* Pd3PtGe4 [Pm]: DFT-PBEsol atomic volume 15.9 Å^3/atom
* AmZnCsTe3 [Cmcm]: r2SCAN+rVV10 atomic volume 36.6 Å^3/atom
* SbAlB2P4 [Pm]: GAM atomic volume 16.2 Å^3/atom
* B11 TiAu [P4/nmm], +1.6% uniaxial strain along [001]: CHGNet 0.3.0 (machine-learned potential) (remark: doubtful: it relaxed to a cell whose proportions differ from the given one's by over 8%) atomic volume 17.3 Å^3/atom [measured: unstrained TiAu (Pm-3m): volume = 17.23 Å³/atom (diffraction)]
* YScAsTe [R3m]: DFT-r2SCAN atomic volume 25.0 Å^3/atom
* Ni3Mg2Sc2 [R-3m]: DFT-r2SCAN atomic volume 16.5 Å^3/atom
* PaK3Br6 [P21/c]: r2SCAN+rVV10 atomic volume 36.1 Å^3/atom
* BiLi2K [Pmmn]: PBEsol+D3 atomic volume 27.2 Å^3/atom
* β-Sn [I41/amd], -1.2% uniaxial strain along [001]: DFT-PBEsol atomic volume 26.8 Å^3/atom [measured: unstrained Sn (I41/amd): volume = 27.05 Å³/atom (diffraction)]
* Cs2RhNp2Se6 [P-1]: r2SCAN+rVV10 atomic volume 32.0 Å^3/atom
* cotunnite-type SnCl2 [Pnma]: r2SCAN+rVV10 atomic volume 26.2 Å^3/atom [measured: volume = 26.49 Å³/atom (diffraction)]
* GaInMg2Ba [Fmm2]: HISS atomic volume 28.0 Å^3/atom
* Zn9Pd8 [Immm]: DFT-r2SCAN atomic volume 13.9 Å^3/atom
* strontium carbonate (SrCO3) [Cmcm]: DFT-r2SCAN atomic volume 17.1 Å^3/atom [measured: SrCO3 (Pnma): volume = 12.84 Å³/atom (diffraction)]
* Zn2Ag2Pd [R-3m]: DFT-r2SCAN atomic volume 15.3 Å^3/atom
* AlInCoRh [F-43m]: vdW-DF3-opt1 atomic volume 14.1 Å^3/atom
* PrNi5 [P6/mmm]: B3LYP atomic volume 14.8 Å^3/atom [measured: volume = 14.17 Å³/atom (diffraction)]
* Ir2S7 [P21/m]: r2SCAN+rVV10 atomic volume 19.6 Å^3/atom
* GaZnPd4Zr2 [P-3m1], 1 + 1 superlattice: DFT-PBEsol atomic volume 16.7 Å^3/atom
* SnSc2N [P63/mmc]: DFT-PBEsol atomic volume 16.5 Å^3/atom
* LuNd3 [Pm-3m]: DFT-r2SCAN atomic volume 33.7 Å^3/atom
* Ba2VS4 [P21/m]: r2SCAN+rVV10 atomic volume 27.0 Å^3/atom
* Ti5Ru5Sb [P3m1]: r2SCAN+rVV10 atomic volume 15.6 Å^3/atom
* Sc2SeSF2 [P4mm], 1 + 1 superlattice: DFT-HSE06 atomic volume 14.4 Å^3/atom